Computed values

## Nb₅Mn₄Ru (space group P4/mmm), (001) plane strained biaxially by +1%
r²SCAN results
calculated Eg: 0.00 eV

## Ag2HgSiTe2Se2 (space group C2)
HSE06 results
calculated Eg: 1.01 eV

## CsVSSe₂ (space group P-1)
r²SCAN results
calculated Eg: 0.35 eV

## FeNiSn₄ (space group P4/mcc)
r²SCAN results
calculated Eg: 0.00 eV

## EuOF (space group P4/nmm)
r²SCAN results
calculated Eg: 0.08 eV

## Ti₃VCrN₅ (space group R3m), (0001) plane strained biaxially by +1%
HSE06 results
remark: doubtful: the cell isn't fully relaxed
calculated Eg: 0.00 eV

## CsNaLiP (space group R3m), cell parameters taken from CsNaLiAs
B3PW91 results
calculated Eg: 1.15 eV

## KTlO₂ (space group R-3m)
optB88-vdW results
calculated Eg: 0.87 eV

## CsAg₂I₂Br (space group Cmcm)
r²SCAN results
calculated Eg: 2.74 eV

## Nb₂Ru₃Al (space group Cmmm)
r²SCAN results
calculated Eg: 0.00 eV

## Ba2Sr6MnTi7O22 (space group Cmm2)
HSE06 results
calculated Eg: 1.24 eV

## Mn₇FeO₁₀Cl₃ (space group Fm-3m)
HSE06 results
calculated Eg: 2.93 eV

## CrAu₅ (space group P4/mmm)
r²SCAN results
remark: not the ground state
calculated Eg: 0.00 eV

## Bi3Se4Br (space group C2/m)
HSE06 results
calculated Eg: 1.57 eV

## Rb₂B₄O₅(OH)₄·H₂O (space group P-1)
HSE06 results
calculated Eg: 6.95 eV

## BeTe (space group F-43m)
DD-RSH-CAM with spin-orbit coupling results
calculated Eg: 2.64 eV
observed: band gap = 2.8 eV

## Sn₂HfSiS₂Se₆ (space group Cm)
r²SCAN results
calculated Eg: 0.57 eV

## orthorhombic ZnSiN2 (space group Pna21)
r²SCAN results
calculated Eg: 3.89 eV

## Li2PbNpS4 (space group P2/m)
r²SCAN results
calculated Eg: 0.72 eV

## Ba₄CuZn (space group P4/mmm)
HSE03+SOC results
calculated Eg: 0.00 eV

## tetragonal LaVO₄
DD-RSH-CAM results
calculated Eg: 6.20 eV
observed: LaVO4 (monoclinic monazite, P21/c): band gap = 3.4 eV (powder, 300 K, diffuse reflectance)

## Co₃RuAg₆Cu₆ (space group Pm), -0.5% [100] uniaxial strain
HISS results
calculated Eg: 0.00 eV

## GaAl₂InPAs₃ (space group Pm)
r²SCAN-L results
calculated Eg: 1.25 eV

## Ga4P3Sb (space group Cm), (010) surface, 7.9 Å film
HSE06 results
calculated Eg: 1.70 eV

## C2H12Ga2N2 (space group P21/c), at 1 GPa
HSE12s results
calculated Eg: 6.04 eV

## Hf₂NbTe₆ (space group P-31m)
HSE06+D3(BJ) results
calculated Eg: 0.00 eV

## SrCaRh₄Sn₄ (space group Cmmm)
r²SCAN results
calculated Eg: 0.00 eV

## HgFeHF₆ (space group P1)
HSE06 results
calculated Eg: 4.45 eV

## LiCu₃TiS₄ (space group P-43m)
HSE06 results
calculated Eg: 2.58 eV
observed: band gap = 2.23 eV (powder, diffuse reflectance)

## Ho₂C₂Te (space group C2/m)
HSE06 results
remark: 4f levels left out
calculated Eg: 0.00 eV

## Na₉ScMo₆O₂₄ (space group R-3)
HSE06 results
calculated Eg: 5.72 eV

## Hg₂Ge₂P₃Sb (space group C2)
HSE06 results
calculated Eg: 0.34 eV